At the r2SCAN+rVV10 level, NaAuSe in I4/mmm, #139 shows a net moment of 0.00 μB/atom.
According to PET-OMAD-S (machine-learned potential), Li in Im-3m (+1.6% biaxial strain in the (001) plane) has an energy relative to the unstrained cell of 0.099 meV/atom and a mean in-plane stress, positive in tension of 0.075 GPa.
According to GGA-PBE, Fe2NiBe3 in P63/mmc has a density of 5.93 g/cm³, an energy above competing phases of 68 meV/atom, a cohesive energy of 4.52 eV/atom and a states at Fermi level of 0.66 per eV per atom.
At the r2SCAN+rVV10 level, RbCo2TeO6 in Ama2, #40 shows a density of 4.67 g/cm³ and a cohesive energy of 4.44 eV/atom.
At the r2SCAN+rVV10 level, NaInSnTe4 in I-4 shows a bulk modulus of 18 GPa, a shear modulus of 6 GPa and a Young's modulus of 15 GPa.
According to r²SCAN, PtAu7In2 in Cmmm, #65 has a net moment of 0.00 μB/atom.
According to r²SCAN, MgSb2 in P-3m1, #164 has a net moment of 0.00 μB/atom.
According to r²SCAN, Li2MgCl4 in Cmmm, #65 has a hole self-trapping energy of 0.95 eV and a depth of the self-trapped hole's level of 2.61 eV.
At the PET-OMAD-S (machine-learned potential) level, LiZnP in F-43m shows a longitudinal speed of sound in a polycrystal of 6.106 km/s, a transverse speed of sound in a polycrystal of 3.792 km/s and an elastic Debye temperature of 502.4 K.
According to r²SCAN, rhombohedral KAsF6 in R-3 (remark: without LO-TO splitting) has a top optical phonon of 685 cm-1. In the lab, it shows a highest zone-centre phonon of 703 cm⁻¹ (powder, infrared absorption).
According to linear response in PBEsol, CaTaN2 in R-3m, #166 has an electron-phonon coupling λ of 0.88.
At the optB86b-vdW level, cristobalite-type BPO4 shows a mean electron mass of 0.58 m_e.
According to GGA-PBEsol, TiAl3 in Cmmm, #65 has a volume of 15.9 Å³/atom.
According to a learned potential, quasi-harmonic to first order, on a structure that the potential relaxed and DFT didn't, LiNi2CrO4 in I4/mmm has a mean linear thermal expansion at 300 K by a learned potential of 9.7 10⁻⁶/K, a mean linear thermal expansion from 300 to 1000 K by a learned potential of 11.6 10⁻⁶/K, a mean Grüneisen parameter at 300 K by a learned potential of 1.48, a thermal pressure coefficient at 300 K by a learned potential of 5.36 MPa/K, a thermal expansion along a at 300 K by a learned potential of 7.3 10⁻⁶/K and a thermal expansion along b at 300 K by a learned potential of 7.3 10⁻⁶/K.
According to r²SCAN, CdTi2O5 in Cmcm, #63 has a calculated band gap of 3.04 eV.
According to PBE+D3(BJ), ZrSe2 in P-3m1, #164 (+0.75% biaxial strain in the (0001) plane) has a calculated gap between filled and empty levels of 0.053 eV.